DFT results

Formula & Space group & Case & Method & Volume [Å^3/atom] & expt. \\
\hline
Al3 Ni1 & No. 47 & -2.4% biaxial strain in the (010) plane & PET-OMAD-S (machine-learned potential) & 13.4 & - \\
Hg2 Mg1 Te6 Zn3 & No. 25 & at 1 GPa & GGA-PBEsol & 30.2 & - \\
Au4 Li2 Pd1 & No. 71 & - & r²SCAN & 16.0 & - \\
C$_{14}$H$_{14}$MnN$_{10}$ & No. 14 & - & r²SCAN+rVV10 & 10.0 & - \\
As1 Te2 Tl1 & No. 160 & - & r²SCAN+rVV10 & 30.4 & - \\
Cu1 Pd8 Si2 & No. 12 & - & r²SCAN & 14.4 & - \\
BaCm$_{2}$Si$_{3}$O$_{10}$ & No. 11 & - & r²SCAN & 14.2 & - \\
K1 Na1 Nb2 Se6 & No. 35 & - & DFT-LDA & 24.5 & - \\
Mg1 Te1 & No. 164 & - & DFT-LDA & 31.1 & Mg1 Te1 (P63mc): volume 33.00 Å³/atom (diffraction) \\
Al2 S5 Sr1 Zn1 & No. 21 & - & r²SCAN & 22.5 & - \\
In1 S1 & No. 58 & - & r²SCAN & 25.0 & volume 23.29 Å³/atom (diffraction) \\
Cd3 Hg1 Se4 & No. 6 & -3.6% biaxial strain in the (100) plane & r²SCAN & 28.0 & - \\
Pb1 Rh6 Sn1 & No. 12 & C2/m order & GGA-PBEsol & 15.2 & - \\
Al1 Ba2 Bi1 S5 & No. 62 & - & r²SCAN+rVV10 & 26.8 & - \\
Bi1 S1 & No. 164 & - & r²SCAN+rVV10 & 27.6 & - \\
IrRuCuAl & F-43m & - & r²SCAN & 13.1 & - \\
Co2 Pd1 Sc4 & No. 166 & - & r²SCAN & 17.8 & - \\
Fe2 Pb1 Rh8 Sn3 Zn2 & No. 139 & - & r²SCAN & 15.2 & - \\
NaAlAsH & P63mc & - & PET-MAD-S 1.6 (machine-learned potential) & 18.7 & - \\
Ca2 S4 Si1 & No. 70 & - & HSE & 24.3 & - \\
Bi2 Ca1 Li2 Sr1 & No. 164 & - & r²SCAN+rVV10 & 27.2 & - \\
Pb6 S5 Te1 & No. 12 & - & r²SCAN & 28.0 & - \\
Cu7 Sn1 & No. 225 & - & r²SCAN & 12.8 & - \\
As1 Ge1 Y2 & No. 63 & - & r²SCAN & 23.9 & - \\